{"formula": "pyrochlore Nd2Ti2O7", "xc": "r2SCAN meta-GGA", "average volume per atom [Å³ per atom]": 12.5, "experiment": "Nd2Ti2O7 (P21): volume = 12.25 Å³/atom (diffraction)"}
{"formula": "Hg2HfCl6", "sg": "P-1", "xc": "HSE06+D3", "average volume per atom [Å³ per atom]": 25.5}
{"formula": "cubic BAs", "case": "-0.75% [110] uniaxial strain", "xc": "optB88-vdW", "strain energy [meV per atom]": 0.725, "uniaxial stress (tension positive) [GPa]": -2.203}
{"formula": "4Hb-TaS2", "xc": "optB86b-vdW", "formation energy from the elements [eV/atom]": -1.13, "experiment": "TaS2 (hexagonal): formation enthalpy = -354 kJ/mol (298 K)"}
{"formula": "Cu2IBr", "sg": "P-4m2, #115", "xc": "DFT (PBEsol)", "S-wave velocity of the polycrystalline material [km/s]": 1.595, "Debye temperature Θ_D from the average sound velocity [K]": 185.4}
{"formula": "Ga3AlP4", "sg": "P3m1, #156", "xc": "PET-OMAD-S (machine-learned potential)", "average volume per atom [Å³ per atom]": 20.2}
{"formula": "Rb3AuGe4", "sg": "Pmmn", "xc": "DFT (PBE)", "formation energy from the elements [eV/atom]": -0.27}
{"formula": "NaSbS2", "sg": "Pnma", "xc": "DFT (PBE)", "formation energy from the elements [eV/atom]": -0.66}
{"formula": "BaSrZr2O6", "sg": "P4/mmm, #123", "xc": "DFT (PBEsol)", "average volume per atom [Å³ per atom]": 14.4}
{"formula": "AgBiTe2", "sg": "P3m1", "xc": "r²SCAN+rVV10", "formation energy from the elements [eV/atom]": -0.17}
{"formula": "Pb2IF3", "sg": "Cmcm, #63", "xc": "r2SCAN meta-GGA", "high-frequency dielectric constant ε_∞ (r2SCAN)": 3.98}
{"formula": "Cu2InGaTe4", "sg": "I-4", "xc": "PET-OMAD-S (machine-learned potential)", "average volume per atom [Å³ per atom]": 28.3}
{"formula": "Y4BiAs3", "sg": "Pm-3m, #221", "xc": "DFT-LDA", "remark": "doubtful: it includes the strain energy of another functional's geometry", "formation energy from the elements [eV/atom]": -1.44}
{"formula": "LiCrSn2Se6", "sg": "P-31m, #162", "xc": "r²SCAN+rVV10", "average volume per atom [Å³ per atom]": 23.9}
{"formula": "HgFeF6", "sg": "P-1, #2", "xc": "r2SCAN meta-GGA", "calculated VBM–CBM gap [eV]": 1.35}
{"formula": "K2NiTe2", "sg": "Immm, #71", "xc": "r²SCAN+rVV10", "lowest optical phonon frequency [cm⁻¹]": 50, "maximum zone-center phonon frequency with LO-TO splitting [cm⁻¹]": 246}
{"formula": "SrZn2O3", "sg": "Cmc21, #36", "xc": "a calculation of effective masses (r²SCAN on HSE06's structure, without spin-orbit coupling)", "avg. m_h* [m0]": 2.18, "conduction-band density of states effective mass [m0]": 0.32, "smallest principal value of the conduction-band effective mass tensor [m0]": 0.32, "electron effective mass in the heaviest direction [m0]": 0.33, "energy separation to the next conduction band at the CBM [eV]": 2.76, "hole density-of-states effective mass [m0]": 2.78}
{"formula": "rhombohedral In2O3", "case": "under +3% shear between [1-100] and [0001]", "xc": "r²SCAN+D3(BJ)", "static ε_r": 12.0}
{"formula": "KB2F7", "sg": "C2, #5", "xc": "r2SCAN meta-GGA", "electronic dielectric constant": 1.70, "lowest optical phonon frequency at Γ [cm⁻¹]": 49, "maximum zone-center phonon frequency with LO-TO splitting [cm⁻¹]": 1303}
{"formula": "Na3Ca2SbO6", "sg": "C2/m", "xc": "r2SCAN meta-GGA", "formation energy from the elements [eV/atom]": -2.32}
{"formula": "AlPSe4", "sg": "I222", "xc": "r²SCAN+rVV10 with independent particles and HSE06's gap", "high-frequency dielectric constant ε_∞ in the independent-particle approximation": 5.38, "spread in the absorption edge across light polarizations [eV]": 0.36, "theoretical maximum solar cell efficiency for a film 500 nm thick [%]": 5.8, "abs. coeff. (589 nm) [per μm]": 0.00}
{"formula": "cubic BaF2", "xc": "RPBE", "calculated VBM–CBM gap [eV]": 6.63, "experiment": "band gap = 10.6 eV"}
{"formula": "YSeS", "sg": "P4/nmm", "case": "wavelength: 633, thickness: 10", "xc": "DFT (PBEsol)", "b* value": 31, "chroma in the L*a*b* color space": 35, "solar absorptance of a flat surface [%]": 44, "visible light transmittance of a film 10 nm thick [%]": 80, "width of the spectral range with hyperbolic behavior [eV]": 1.80, "absolute reflectance anisotropy between polarizations at 633 nm [points]": 48}
{"formula": "NaBaPdH3", "sg": "P63/mmc, #194", "xc": "HSE06 hybrid DFT", "calculated E_g^dir [eV]": 2.76, "D_calc [g/cm³]": 4.65, "formation energy ΔE_cp relative to the most competing phases [meV per atom]": -5}
{"formula": "CrI3", "sg": "P63/mcm", "xc": "HSE06 hybrid DFT", "calculated E_g^dir [eV]": 1.90, "experiment": "CrI3 (C2/m): optical gap = 1.14 eV (single crystal, 300 K, transmittance and reflectance)"}
{"formula": "TiNbCP", "sg": "P4/mmm, #123", "xc": "MACE-MPA-0 (machine-learned potential)", "incompressibility [GPa]": 211}
{"formula": "Ru3Ag", "sg": "P4/mmm, #123", "xc": "r2SCAN meta-GGA", "Debye temperature Θ_D from the average sound velocity [K]": 410.2}
{"formula": "Cs2Ni2CrS4", "sg": "Cmcm", "xc": "DFT (PBE)", "D_calc [g/cm³]": 3.93, "cohesion energy [eV/atom]": 3.81}
{"formula": "ScAu2", "sg": "I4/mmm, #139", "xc": "DFT-LDA", "remark": "without LO-TO splitting", "highest phonon wavenumber at q = 0 (without LO–TO splitting) [cm⁻¹]": 223}
{"formula": "Cs2HgF4", "sg": "I4/mmm, #139", "xc": "r²SCAN+rVV10", "magnetization M [Bohr magnetons per atom]": 0.00}
{"formula": "NaCrTiS4", "sg": "Pm, #6", "xc": "r²SCAN+rVV10", "average volume per atom [Å³ per atom]": 20.1}
{"formula": "BaHg2Tl6", "sg": "P4/mmm, #123", "xc": "r²SCAN+rVV10, for the best-conducting or the mean polarisation", "energy ħω_pl of the lowest plasma resonance (highest-conductivity or mean polarisation) [eV]": 9.82}